Computed values

r²SCAN predicts that Pd1 Sn4 Y2 (Amm2, #38) has a N(EF) of 0.30 per eV per atom.
r²SCAN predicts that Ag2 Al1 (Fm-3m, #225) has a density of states within about 0.2 eV of the Fermi energy of 0.378 states/eV per atom, an average vF of 12.30 10⁵ m/s, a G_VRH of 12.09 GPa, an E_Hill of 34.56 GPa, a stiffness matrix element C11 of 94.67 GPa and a stiffness matrix element C12 of 75.37 GPa.
r²SCAN gives P on C's site next to interstitial C in 4H-SiC (P63mc) (remark: P_C–C_i(0) is lower with its parts further apart) a (1+/0) CTL above the VBM of 1.63 eV and a (0/1-) CTL above the VBM of 1.92 eV.
r2SCAN+rVV10 gives Ca2 Hf1 Se4 (Pbam, #55) a Ca-site Vzz of 2.07 ×10²¹ V/m², a calcium electric field gradient (EFG) asymmetry parameter of 0.67, a Ca quadrupolar coupling constant CQ (absolute value) of 2.04 MHz, a maximum calcium nuclear quadrupole resonance (NQR) frequency of 0.416 MHz, a Hf-site Vzz of -14.1 ×10²¹ V/m² and a hafnium electric field gradient (EFG) asymmetry parameter of 0.14.
r²SCAN gives wurtzite BAs an ε∞ of 9.15, an ε0 − ε∞ of 0.06, an index of refraction (n) of 3.02, a birefringence magnitude of 0.102, a sub-gap reflectivity R of 0.253 and a clamped-ion polarisability of 4.77 Å³ per formula unit. Experimentally, BAs (F-43m) has a refractive index of 3.29 (at 657 nm, Fabry-Perot interference).
r²SCAN gives Pt4 Sr3 Zn7 (C2/m, #12) a Pt 5d orbital occupancy per atom of 9.5, a centroid of the occupied Pt 5d PDOS (EF = 0) of -3.13 eV, a Zn 3d orbital occupancy per atom of 10 and a centroid of the occupied Zn 3d PDOS (EF = 0) of -7.41 eV.
BEEF-vdW gives Ga1 Sb3 Se3 Te3 (Pm, #6) an average volume per atom of 31 Å3/atom.
PBEsol predicts that BaAl2O4 (Ama2) has a static k value of 11.
r²SCAN predicts that Ba2Pd4Sn3Ge (P-4m2) has a width of the hyperbolic region of 0.00 eV and an average interband ε₂ between 800 and 2500 nm of 39.
RPBE predicts that Fe1 Li1 O4 P1 (Pnma, #62) has a unit-cell parameter a of 10.599 Å, a cell parameter along the b axis of 6.114 Å and a lattice parameter c of 4.802 Å. In the lab, it shows a = 10.336, b = 6.007, c = 4.695 Å (powder X-ray diffraction, on the paper's own axes).
the study of a defect (r2SCAN+rVV10, against HSE06's band edges) predicts that Hᵢ in Pb1 S1 (Cmcm, #63) has a defect formation enthalpy at mid-gap EF under the growth conditions most favourable to the defect of 1.19 eV.
r²SCAN gives Ca5 Ge6 O28 Si1 Te1 Zr3 (Pm, #6) a calculated density of 5.30 g cm⁻³ and an E_coh of 5.73 eV atom⁻¹.
HSE06 gives Cl3 Hg1 Ti1 (P-1, #2) a largest sphere-integrated Ti moment magnitude of 0.81 μB.
r²SCAN gives DyPtAl (Pnma) an elastic constant C11 of 172 GPa, an elastic constant C12 of 90.5 GPa, an elastic constant C13 of 97.5 GPa, an elastic constant C22 of 194 GPa, an elastic constant C23 of 97.9 GPa and an elastic constant C33 of 177 GPa.
r2SCAN+rVV10 predicts that Cl6 Ge1 Tl4 (Cc, #9) has a calculated Eg (direct) of 3.28 eV and a calculated band gap including spin-orbit coupling of 3.03 eV.
r2SCAN+U predicts that Fe1 O6 Pd1 Pt2 (Cmmm, #65) has a Fe 3d orbital occupancy per atom of 6.1, a band center ε_3d − E_VBM of occupied Fe states of -3.47 eV, a Pd 4d orbital occupancy per atom of 8.5, a band center ε_4d − E_VBM of occupied Pd states of -2.63 eV, a Pt 5d orbital occupancy per atom of 7.7 and a band center ε_5d − E_VBM of occupied Pt states of -4.32 eV.